Pb15SnTe16 in Im-3m by HSEsol => V/N 33.2 Å^3/atom
Tl2Sn2Si2O7 in P-3m1 by r2SCAN => V/N 16.7 Å^3/atom
Cd7Se3Te4 in R3m by PBEsol => V/N 31.5 Å^3/atom
LiZnN in R3m by PBEsol => V/N 11.6 Å^3/atom; vs experimental value: LiZnN (F-43m): volume = 9.67 Å³/atom (diffraction)